C₁₄H₈ClCuN₅O₄ [Cc]
functional: hybrid DFT (HSE06)
computed least direct gap: 3.48 eV

C8H18Cu3N12O6S2 [P-1]
functional: r²SCAN+rVV10
electrons per atom (filled shells, Cu 3d): 9.3
band centre from the valence band top (filled shells, Cu 3d): -2.31 eV
electrons per atom (filled shells, C 2p): 2.9
band centre from the valence band top (filled shells, C 2p): -5.56 eV
electrons per atom (filled shells, O 2p): 4.8
band centre from the valence band top (filled shells, O 2p): -4.08 eV

Cr(110) bonded to Mo-ended MoC(0001) (tungsten carbide structure)
functional: r²SCAN+rVV10
work of separation: 4.61 J/m²
work of adhesion (at most twice the metal's surface energy): 4.61 J/m²
contact angle: 62.0 degrees
spacing: 2.33 Å

cubic Cr₃Si(100) on top of orthorhombic Si₂CN₄(100)
functional: r²SCAN+rVV10 with HSE06 band edges
remark: this method failed a lab check: a barrier's change between two metals on one substrate
electron barrier: 2.99 eV
hole barrier: 2.78 eV

Ba₂Zn, (110)-oriented slab, ca. 12 Å thick
functional: DFT (r2SCAN)
density of states within about 0.2 eV of the Fermi level: 0.964 states/eV per atom

zircon-type YAsO4 [I41/amd], Si on As's site
functional: r²SCAN with HSE06 band edges
remark: further charges may be stable
transition level above valence band (0/-1): 1.82 eV
transition level below conduction band (0/-1): 4.29 eV

MgAg₇Al₄ [P-3m1]
functional: DFT (r2SCAN)
states at the Fermi level: 0.20 per eV per atom

CuTa₂O₆ [P-1], (001) slab, 17.8 Å thick film
functional: DFT (r2SCAN)
remark: not the ground state
surface electron affinity: 3.94 eV

BiCoRuO₆ [P312]
functional: r²SCAN+U
states at Fermi level with spin-orbit coupling: 0.21 per eV per atom

Ca₂GeSi [Amm2]
functional: DFT (r2SCAN)
states at the Fermi level: 0.35 per eV per atom

cubic ZnS(110)/cubic CuCl(110) junction
functional: r²SCAN+rVV10 with HSE06 band edges
valence offset (film less substrate): -0.918 eV
conduction offset (film less substrate): 0.122 eV

Nb3Al3N [Fd-3m]
functional: DFT (r2SCAN)
interband ε2 (0.5 eV): 15
interband ε2 (0.75 eV): 23
interband ε2 (1 eV): 29
interband ε2 (1.25 eV): 26
interband ε2 (1.5 eV): 24
interband ε2 (2 eV): 28

La₃Si₂ [P4/mbm]
functional: DFT (r2SCAN)
shear modulus: 32.0 GPa
Young's modulus: 81.2 GPa
Poisson ratio: 0.27
density: 5.55 g/cm³
hydrostatic bulk modulus: 58.1 GPa
universal anisotropy index: 0.27
experiment: density 5.633 g/cm³ (X-ray)

fluorite CaF₂, under biaxial strain of +1.5% in the (110) plane
functional: HSE06+BSE
binding energy of the lowest direct exciton: 1.336 eV
energy of the lowest bright exciton: 8.106 eV
refractive index at 589 nm with excitons: 1.567
experiment: unstrained CaF2 (Fm-3m): exciton binding energy 1 eV (single crystal, from exciton peak to conduction band bottom, spectra accuracy about 0.6 eV, X-ray emission/quantum yield spectra), refractive index 1.434 (at 589 nm)

GaAlAsSb [Pmc2₁]
functional: PBEsol+D3(BJ)
lowest optical phonon at the zone centre (negative if imaginary): 41.88 cm⁻¹

YBiO₃ [R3c]
functional: DFT (r2SCAN)
lattice thermal conductivity in its best direction at 300 K by the Boltzmann equation in r2SCAN: 3.45 W/(m K)

La₃Ni₆Sb₅ [Pmmn]
functional: DFT (r2SCAN)
states at the Fermi level: 0.64 per eV per atom

YCuP₂Te₆ [P-31c]
functional: r²SCAN+D3(BJ)
formation energy: -0.31 eV/atom

1L-SnS₂/1L-In2Se3-oct
functional: HSE06 with r²SCAN's spin-orbit shift
computed lower sheet's gap: 1.504 eV
computed upper sheet's gap: 2.457 eV

Ca3Ni7B2 [R-3m]
functional: r²SCAN+SOC
remark: The undoped crystal's own electrons and holes change the coefficient by 10 μV/K or more up to 10²¹ per cm³ at 300 K, up to 10²¹ at 600 K and up to 10²¹ at 900 K, and the second set's often at heavier doping and lower temperature too. Those values, of which some even have their sign reversed, hang on the overlap, and on giving electrons and holes the same relaxation time. r2SCAN can close a real gap. HSE06 gives these bands no gap
undoped Seebeck coefficient (300 K): -20 μV/K
undoped Seebeck coefficient (600 K): -24 μV/K
undoped Seebeck coefficient (900 K): -20 μV/K

V₃N [P-6m2]
functional: DFT (LDA)
remark: doubtful: it includes the strain energy of another functional's geometry
formation energy: -0.62 eV/atom

Ti₂NbGa [Cmcm]
functional: DFT (r2SCAN)
nearest neighbours (Ti–Nb): 2.72 Å
nearest neighbours (Ti–Ga): 2.74 Å

RbLiSeO₄ [P6₃]
functional: DFT (r2SCAN)
gap slope with pressure: 69.4 meV/GPa
computed gap slope with log volume: -2.35 eV
computed least direct gap slope with log volume: -2.55 eV
hydrostatic bulk modulus: 33.8 GPa

AlZr₄N₃ [P6₃/mmc]
functional: DFT (r2SCAN)
phonon-limited resistivity at 300 K along the best direction in r2SCAN: 57.79 μΩ cm